Task: estimate the r²SCAN+rVV10 result for orthorhombic TaO$_2$I (#63).
Answer: wavenumber of the strongest IR band 492 cm-1, IR intensity of the strongest mode 2522 km/mol per formula unit, volume-normalized sum of all IR mode intensities 90.97 km/mol per Å³ and maximum phonon frequency ω$_{max}$ at the Gamma point (no NAC) 799 cm-1

Q: What does PBE give for tetragonal Zn$_3$Ca$_3$B$_2$N$_6$ (#107) (remark: doubtful: the cell and its end members may not have kept one structure)?
A: The ΔE$_{mix}$ vs. P4/mmm Ca$_3$BN$_3$ and P4/mmm Zn$_3$BN$_3$ is 25.71 meV/atom.

Q: What does r²SCAN+U give for tetragonal PtCoRb$_2$F$_6$ (#123)?
A: The net magnetization is 0.00 μB per atom.

Q: What does PBE give for TaIr (Pm-3m)?
A: The net magnetization is 0.00 μB per atom.

Q: What does PBEsol+SOC give for tetragonal ordered AlAs$_{0.5}$Sb$_{0.5}$ (#115) (+1% biaxial strain parallel to (001))?
A: The frequency of the lowest Γ-point optical mode (negative values denote imaginary frequencies) is 74.68 cm-1.

Task: estimate the r2SCAN result for trigonal AlBaBO$_4$ (#159).
Answer: mass density 4.47 g/cm3 and cohesive energy per atom 6.40 eV per atom

Task: estimate the LDA result for the (11$\bar{2}$0) surface of rhombohedral AlGaPSb (#160) (thickness t = 4.1 Å) (remark: doubtful: it includes the strain energy of another functional's geometry).
Answer: specific surface energy 0.57 J/m2

Q: What does PBEsol+DMFT at 600 K with U = 12 eV give for infinite-layer CuSrO$_2$ (u: 12.0, double counting: following, kelvin: 600)?
A: The spectral weight on magnetic ions normalised to the total at the poorer edge of the DMFT energy gap, assigned 0 if there is no gap or a broad band sets it is 0.0 %.

Task: estimate the r²SCAN with independent particles and HSE06's gap, where absorption reaches 1 per μm result for orthorhombic BCN (#38) (gap: HSE06, wavelength: 589, thickness: 500).
Answer: E(α = 1 μm⁻¹) 1.47 eV

Q: What does a learned potential, quasi-harmonic to first order, on a structure that the potential relaxed and DFT didn't give for orthorhombic NiSi$_2$P$_3$ (#44)?
A: The α$_L$ (directional avg., 300 K, ML potential) is 2.8 10⁻⁶/K, the mean linear thermal expansion coefficient from 300 to 1000 K predicted by a machine-learning potential is 3.9 10⁻⁶/K, the thermodynamic Grüneisen parameter at room temperature computed with a machine-learned interatomic potential is 0.49, the thermal pressure coefficient αK_T at room temperature (MLIP) is 0.95 MPa/K, the lattice thermal expansion coefficient (1/a)(da/dT) at room temperature with an ML potential is 2.1 10⁻⁶/K and the coefficient of thermal expansion in the b direction at room temperature calculated with a machine learning interatomic potential is 1.8 10⁻⁶/K.

Q: What does r2SCAN give for rhombohedral AgLi$_3$F$_6$ (#148)?
A: The net magnetization is 0.00 μB per atom.

Q: What does r2SCAN give for Y2Ir3Ge5 (Ibam)?
A: The V/N is 17.9 Å3/atom.

Task: estimate the r2SCAN result for hexagonal IrCoB$_2$ (#187).
Answer: formation energy from the elements -0.20 eV per atom

Task: estimate the r2SCAN result for orthorhombic Zn$_2$BaAs$_2$.
Answer: net magnetization 0.00 μB per atom

Q: What does PBE give for tetragonal NpLi$_2$As$_2$ (#139)?
A: The net magnetization is 0.00 μB per atom.

Task: estimate the LAK result for Zn$_{\mathrm{Li}}$ in CuAu-type BiLi (Zn doping level: 12.5%) (remark: doubtful: differences from other cells or methods may come from unequal k-meshes, smearings or other settings).
Answer: density of states N(E) averaged over approximately E$_F$ ± 0.4 eV 0.328 states/eV per atom

Task: estimate the r²SCAN+rVV10 result for monoclinic Mn$_2$Cs$_7$Br$_{11}$ (#12).
Answer: mass density 4.40 g/cm3, energy relative to competing phases 62 meV/atom and cohesive energy per atom 3.21 eV per atom

Q: What does r2SCAN give for Hg3IrF6 (P-31m)?
A: The spectral width of the transparent region above the lowest plasmon frequency is 0.11 eV, the energy width of the hyperbolic regime is 2.08 eV, the CIE 1976 a,b chroma is 4, the L* colour parameter is 83, the a* (CIE 1976 L*a*b*) is -1 and the b* component in CIE L*a*b* color space is 4.

Q: What does PBEsol give for monoclinic VCa$_2$N$_3$ (#15) (+1.5% biaxial strain parallel to (001))?
A: The ε$_s$ is 18.0.

Task: estimate the PET-OMAD-S (machine-learned potential) result for half-Heusler NbCoSb (F-43m).
Answer: V/N 17.1 Å3/atom

Task: estimate the HSE06 result for Sr2PN3 (Cm).
Answer: net magnetization 0.00 μB per atom

In the lab, RbBr (Fm-3m) shows a volume of 40.65 Å³/atom (diffraction).
Q: What does PBEsol give for rock-salt RbBr (#225)?
A: The V/N is 40.1 Å3/atom.

Q: What does PBE+rVV10L give for fluorite-type CoSi$_2$ (+1.5% uniaxial deformation along [001])?
A: The frequency of the lowest Γ-point optical mode (negative values denote imaginary frequencies) is 315.0 cm-1.

Q: What does r2SCAN give for cubic SrBaLi$_2$F$_6$ (#225)?
A: The formation energy from the elements is -3.77 eV per atom.